r2SCAN gives Zr3NbMo4N8 [Pm] a net magnetization of 0.00 μB per atom.
r²SCAN+SOC gives holes in orthorhombic DyMoB₄ [Pbam] (remark: The undoped crystal's own electrons and holes change the coefficient by 10 μV/K or more up to 10¹⁸ per cm³ at 300 K, up to 10¹⁹ at 600 K and up to 10²⁰ at 900 K, and the second set's often at heavier doping and lower temperature too. Those values, of which some even have their sign reversed, hang on the gap, and on giving electrons and holes the same relaxation time. r2SCAN usually makes a gap too narrow. In the DFT code and without spin-orbit coupling, HSE06 gives these bands a gap of 0.49 eV) a S (600 K, doping 1e+18 cm⁻³) of 28 uV/K, a S (600 K, doping 1e+19 cm⁻³) of 165 uV/K, a S (600 K, doping 1e+20 cm⁻³) of 228 uV/K and a S (600 K, doping 1e+21 cm⁻³) of 73 uV/K.
r2SCAN gives trigonal NaCdGaF₆ [P3̄1c] an electron density-of-states effective mass of 0.51 m0, an effective density of states for electrons at T = 300 K of 9.1e+18 cm⁻³, an E_CB2 − E_CB1 of 1.75 eV, an effective hole mass of 3.6 m0, a hole DOS mass m_dh of 13 m0 and a hole effective density of states (Nv) at 300 K of 1.1e+21 cm⁻³.
r²SCAN+rVV10 with HSE06 band edges predicts that As on In's site in In3AlAs4 [P-43m] (in the growth that favours it most) has a ΔH_f (E_F = E_VBM + E_g/2) of 1.26 eV.
r2SCAN predicts that cubic ScMgZn₂ [Fm3̄m] has a phonon energy at which the cumulative resistivity at 77 K reaches 50% of its total of 12 meV.
r²SCAN+rVV10 predicts that orthorhombic ZnSnSiO₅ [Pcca] has a theoretical min. direct gap of 3.12 eV.
r²SCAN+rVV10 with HSE06 band edges predicts that a NiO(100) (Fm3̄m)/MgGeP₂(001) (I4̄2d) heterostructure has a valence band discontinuity ΔE_v (positive if higher in the film) of -1.05 eV and a conduction band discontinuity ΔE_c (positive if higher in the film) of 1.50 eV.
PBEsol predicts that tetragonal NbMnSb [P4/nmm] has a volume of 17.0 A^3/atom.
r²SCAN+rVV10 predicts that monoclinic Ba₂ThUS₆ [P2₁/c] has a Th quadrupolar coupling magnitude of 325 MHz and a highest ν_NQR(Th) of 87.3 MHz.
r2SCAN gives monoclinic NiGeAs₄ [P2₁/c] a ρλ along the worst axis of 40.4 ×10⁻¹⁶ Ω m².
r2SCAN predicts that hexagonal Sr₂Pd₁₂Ga₇ [P6̄] has a volume of 17.0 A^3/atom.
r2SCAN predicts that orthorhombic Ba₂AgGe₃ [Fddd] has a Ba 5d contribution to N(E_F) in states per eV per Ba atom of 0.075, an Ag 4d contribution to N(E_F) in states per eV per Ag atom of 0.005, a Ge 4s contribution to N(E_F) in states per eV per Ge atom of 0.003 and a Ge 4p contribution to N(E_F) in states per eV per Ge atom of 0.057.
PET-OMat-S (machine-learned potential) predicts that the (1 1 0) tetragonal Ti₄FeNi surface [P4/mmm] (8.4 Å thick film) has a surface energy γ of 1.82 J/m2.
PBEsol predicts that tetragonal YNiAl₂ [P4/mmm] has a mean density of states in a window of roughly ±0.4 eV centred on E_F of 0.650 states/eV per atom and a maximum zone-centre vibrational frequency of the computational cell of 363.2 1/cm.
BEEF-vdW predicts that orthorhombic Ca₂CoO₃ [Immm] has a volume of 12.7 A^3/atom. When Ca2CoO3 (Cm) is measured, the volume is 19.71 Å³/atom (diffraction).
r²SCAN+rVV10 predicts that PrScO₃(100) (Pnma) on top of CuGaSe₂(110) (I4̄2d) has a work of separation of 1.15 J/m2, a d_min (film–substrate) of 1.88 Å and a dipole potential step across the interface of -1.28 eV.